Calculated properties

With DFT-PBE, we obtain for TaW (space group P4/nmm) (remark: doubtful: it includes the strain energy of another functional's geometry) a formation energy per atom of -0.07 eV/atom.

Calculations on the lanthanum actinium manganese oxide LaAc₂MnO (space group P4/mmm, no. 123) with DFT-r2SCAN yield a volume per atom of 28.6 Å³ per atom.

Calculations on the hafnium niobium nitride HfNbN₂ (space group P6̄m2, no. 187) with DFT-PBEsol yield an elastic Debye temperature θD of 585.8 K.

Calculations on KBC₂N₄ (space group I4̄2d, no. 122) with DFT-r2SCAN yield a mass per unit volume of 1.93 g/cm³, a signed distance to the hull of all other phases (positive above) of 126 meV/atom and an atomisation energy per atom of 5.59 eV/atom.

Calculations on BiSnSbO6 (space group P312) with DFT-HSE06 yield a formation energy per atom of -1.44 eV/atom.

With the RPA on the volume (on PBEsol's orbitals), we obtain for CaMg₃GeN₄ (space group Cm, no. 8) a RPA equilibrium volume of 12.86 Å³ per atom.

With DFT-PBEsol, we obtain for NaCl-type calcium monoselenide a κl,avg (300 K) of 15.16 W/(m K) and an isotopically pure lattice thermal conductivity κ_pure at 300 K, averaged over x, y and z of 16.52 W/(m K).

With r2SCANh, we obtain for KLaAlF7 (space group P21/c) (no spin) a volume per atom of 13.7 Å³ per atom.

With DFT (LDA), we obtain for the zirconium niobium molybdenum nitride ZrNb₂MoN₄ (space group P6̄m2, no. 187) a volume per atom of 10.6 Å³ per atom.

Calculations on the thorium platinum germanide ThPtGe (space group P6̄2m, no. 189) with DFT-r2SCAN yield a mass per unit volume of 12.74 g/cm³, an atomisation energy per atom of 6.14 eV/atom and a total DOS at the Fermi energy of 0.143 per eV per atom.

With PBE+D3, we obtain for Zn₄SeS₃ (space group P4̄3m, no. 215) a volume per atom of 20.2 Å³ per atom.

With r2SCAN+rVV10, we obtain for the thorium tin chloride ThSnCl₆ (space group P6̄, no. 174) a net spin moment of 0.00 Bohr magnetons per atom.

Calculations on ScCo3C (space group Pm-3m) with DFT-PBEsol yield a net spin moment of 0.00 Bohr magnetons per atom.

Calculations on krutaite (copper diselenide) with DFT-r2SCAN yield a N(E) within ~0.4 eV of EF of 0.557 states/eV per atom.

Calculations on the (100) surface of Cs2Se3 (space group Cmc21) (4.1 Å film) with DFT-PBE yield a calculated Eg (direct) of 1.499 eV.

With DFT-r2SCAN, we obtain for SrBe2N2 (space group I4/mcm) a mass per unit volume of 3.75 g/cm³, a signed distance to the hull of all other phases (positive above) of -122 meV/atom and an atomisation energy per atom of 5.02 eV/atom.

Calculations on the Mo-Fe compound MoFe₃ (space group P6₃/mmc, no. 194) with DFT-PBEsol yield a maximum local magnetic moment of 0.41 μ_B, a net magnetization of 0.28 T, a Fermi-level spin polarization magnitude of 29 % and a ferromagnetic stabilization energy relative to the lowest competing magnetic order of 5 meV per magnetic atom.

With crystal optics for second-harmonic generation (r2SCAN's bands, shifted to HSE06's gap), we obtain for the beryllium gold aluminum oxide BeAuAlO₃ (space group R3m, no. 160) (wavelength: 1064) a min. phase-matched λ2ω of 635 nm.

Calculations on a 2D slab of SnSeTe with DFT (LDA) (remark: doubtful) yield a WF of 5.34 eV.

Calculations on SiO2: α-quartz with 2 C and 1 N added, and 2 O removed, in charge state +1, structure 49158f with PBEsol yield an energy referenced to the starting point of -1.04 eV.

Calculations on 2H-CuAlO2 (space group P63/mmc) with DFT-r2SCAN yield a volume per atom of 9.9 Å³ per atom. Measurements on CuAlO2 (P63/mmc) find a volume of 9.99 Å³/atom (diffraction).

Calculations on A15 Ti₃Ir (space group Pm3̄n, no. 223) with DFT-PBEsol yield a mass per unit volume of 9.17 g/cm³ and a total DOS at the Fermi energy of 1.47 per eV per atom.

Calculations on the magnesium zinc oxide MgZnO₂ (space group Pmma, no. 51) ((100)-plane biaxial strain: +2%) with PBE+D3(BJ) yield a calculated energy band gap of 1.40 eV. Experiment gives Mg0.5Zn0.5O (alloy) a band gap of 4.5 eV (film).

With DFT-r2SCAN, we obtain for α-VIr (space group Cmmm) a mass per unit volume of 14.86 g/cm³, a signed distance to the hull of all other phases (positive above) of -47 meV/atom, an atomisation energy per atom of 6.50 eV/atom and a total DOS at the Fermi energy of 0.40 per eV per atom.